First-principles data

Crystal & Space group & System & experiment & Theory & Result \\
\hline
tetragonal TlCm$_5$Se$_8$ & No. 82 & - & - & r2SCAN+rVV10 & Tl 6s electron count per atom (filled states) 1.9; occupied Tl 6s band centre relative to the VBM -4.01 eV; Tl 6p electron count per atom (filled states) 1.1; per-atom curium 6d orbital population (occupied states) 1.9; per-atom curium 5f orbital population (occupied states) 7.1; occupied Cm 5f band center relative to the VBM -3.35 eV \\
Ta7Nb8C16Bi & P-1 & (031) surface & - & r2SCAN meta-GGA & surface energy per unit area 1.34 J/m^2 \\
trigonal AgScS$_2$ & No. 164 & - & - & HSE06 with spin–orbit coupling & intrinsic Seebeck coefficient at 900 K 169 μV K⁻¹ \\
rhombohedral In$_3$(BF$_4$)$_2$ & No. 166 & - & - & r2SCAN meta-GGA & N(E$_F$) 0.15 per eV per atom \\
monoclinic Mg$_2$GeSn$_3$O$_6$ & No. 8 & - & - & DFT (PBEsol) & average volume per atom 17.1 Å3/atom \\
tetragonal SrMgPtGe$_2$ & No. 119 & biaxial ε$_∥$ = +2.25%, (001) plane & - & r2SCAN meta-GGA & calculated band-gap energy 0.00 eV \\
rhombohedral Mn$_6$Si$_3$Ge & No. 160 & at a pressure of 3 GPa & - & SOGGA & total magnetic moment per atom 0.58 μ_B/atom \\
tetragonal Rb$_2$KCdH$_5$ & No. 140 & - & - & HSE06 hybrid DFT & calculated smallest valence-to-conduction band separation at the same k-point 4.18 eV; calculated E$_g$ (with SOC) 4.18 eV \\
LaIr2Al2 & I4/mmm & - & - & MACE-MPA-0 (machine-learned potential) & compression modulus 102 GPa \\
orthorhombic SrCuScS$_3$ & No. 63 & copper vacancy (V$_{Cu}$) & - & HSE06 hybrid DFT & (0/-1) CTL above the VBM 0.03 eV; (0/-1) CTL below the CBM 1.86 eV \\
rhombohedral Ge$_2$S$_3$H$_2$ & No. 148 & biaxial ε$_∥$ = +1.5%, (0001) plane & - & rev-vdW-DF2 & electron band mass 0.76 mₑ \\
tetragonal BeCN$_2$ & No. 119 & - & - & r2SCANh & average volume per atom 9.4 Å3/atom \\
orthorhombic La$_2$(HPO$_3$)$_3$ & No. 62 & - & - & r2SCAN meta-GGA & C$_{11}$ 117 GPa; C$_{12}$ 44.4 GPa; C$_{13}$ 56.8 GPa; C$_{22}$ 94.1 GPa; C$_{23}$ 29.9 GPa; C$_{33}$ 148 GPa \\
CaPdTe & F-43m & - & - & r2SCAN meta-GGA & a 6.652 Å; crystal density 6.185 g/cc; mean nearest-neighbour (NN) spacing 2.880 Å \\
orthorhombic Li$_6$SbN & No. 67 & - & - & r2SCAN+rVV10 & total magnetic moment per atom 0.00 μ_B/atom \\
rhombohedral ZnNiO$_2$ & No. 160 & two-up, two-down spin sequence & - & HSE06 hybrid DFT & total magnetic moment per atom 0.00 μ_B/atom \\
α-ZnP$_2$O$_6$ & No. 15 & - & - & r2SCAN shifted to the HSE06 gap & photon energy hν at the 1 per micron onset of direct absorption 7.41 eV; calculated absorption onset relative to the band gap 0.32 eV; photon energy hν at the 10 per micron onset of direct absorption 8.71 eV; coefficient of direct absorption for 589 nm light 0.00 per μm; theoretical maximum power conversion efficiency of a 0.5 μm thick solar cell from direct absorption 0.0 % \\
Cu2PtAl & I-4m2 & - & - & r2SCAN meta-GGA & calculated E$_g$ (with SOC) 0.00 eV \\
tetragonal TiHg$_2$Cd & No. 123 & - & - & r2SCAN meta-GGA & real part of the dielectric function at 633 nm 4.0; imaginary relative permittivity (2nk) at 633 nm 15 \\
orthorhombic Al$_3$N$_2$As & No. 36 & biaxial ε$_∥$ = +1.5%, (001) plane & - & TM & electron band mass 0.33 mₑ \\
tetragonal Rb$_2$TlSbO$_4$ & No. 82 & - & - & r2SCAN meta-GGA & shortest Sb–O bond length 1.89 Å; shortest Tl–O bond length 2.63 Å; shortest Rb–O bond length 2.75 Å \\
tetragonal MgGeN$_2$ & No. 122 & - & - & DFT (PBEsol) & heat of formation -0.68 eV/atom \\
tetragonal Ag$_3$AsS$_4$ & No. 121 & - & - & SevenNet-0 (machine-learned potential) & heat of formation -0.08 eV/atom \\
triclinic C$_{20}$H$_{13}$N$_3$OS & No. 2 & - & - & r2SCAN+rVV10 & m*$_h$ (∥ [110]) 1.6 mₑ; hole effective mass at 14° from the normal to the ab plane 21 mₑ \\
La3GeSe2 & Immm & - & - & r2SCAN+rVV10 & C$_{11}$ 121 GPa; C$_{12}$ 19.6 GPa; C$_{13}$ 67.0 GPa; C$_{22}$ 173 GPa; C$_{23}$ 19.2 GPa; C$_{33}$ 115 GPa \\
BaGeN2 & Cmce & at 600 K & - & r2SCAN meta-GGA & size of cubic forces relative to harmonic forces in per cent for classical thermal motion 22; percentage contribution of four-phonon processes to the scattering of heat-carrying phonons 18; percentage contribution of tunneling to thermal conductivity 20 \\
rhombohedral AlGaN$_2$ & No. 160 & (0001)-plane biaxial strain: +1.6%, cell clamped out of plane & Al0.5Ga0.5N (alloy, P63mc): electronic permittivity = 4.4 (film, in the basal plane, infrared ellipsometry) & r2SCAN meta-GGA & frequency of the lowest Γ-point optical mode (negative values denote imaginary frequencies) 118.9 1/cm; direction-averaged optical dielectric constant 4.900; isotropically averaged refractive index n(λ → ∞) 2.214; n$_e$ − n$_o$ -0.026 \\
Mg2VO4 & I41/amd & - & - & r2SCAN+U & pressure shift rate of the highest-frequency vibrational mode 5.0 cm-1/GPa; Grüneisen parameter of the highest-frequency mode 1.09; lowest Grüneisen parameter among modes from 50 cm-1 upward -0.7; modulus of volume elasticity 169 GPa \\
10H-ZnS & P63mc & - & ZnS (phase not stated): hole mass = 0.57 m_e (weighted average) & r2SCAN meta-GGA & reciprocal of the direction-averaged inverse hole effective mass 0.441 mₑ \\
trigonal Sc$_9$Al$_3$N$_2$ & No. 164 & biaxial ε$_∥$ = -1.5%, (0001) plane & - & MACE-MPA-0 (machine-learned potential) & average volume per atom 18.3 Å3/atom \\
monoclinic Ca$_2$ZnAsN & No. 11 & - & - & r2SCAN meta-GGA & root mean square displacement (RMSD) of Ca along the crystallographic a axis at 298 K 0.094 Å; rms displacement of Ca along the b axis at 298 K 0.090 Å; √⟨u_c²⟩ of Ca at 298 K 0.089 Å; root mean square displacement (RMSD) of Zn along the crystallographic a axis at 298 K 0.081 Å; rms displacement of Zn along the b axis at 298 K 0.090 Å; √⟨u_c²⟩ of Zn at 298 K 0.109 Å \\
SrGa2Al2 & P4/nmm & - & - & r2SCAN meta-GGA & mean atoms-in-molecules (AIM) charge on Sr 1.35 e; mean atoms-in-molecules (AIM) charge on Ga -1.61 e; mean atoms-in-molecules (AIM) charge on Al 0.94 e \\